What is the electron affinity of Rn? It is zero or negative, since the atom doesn't bind an extra electron.

What is the electron affinity of Ga? It is 0.30 eV.

For Ir, the electron affinity is 1.56 eV.

The electron affinity of the Br atom is 3.36 eV.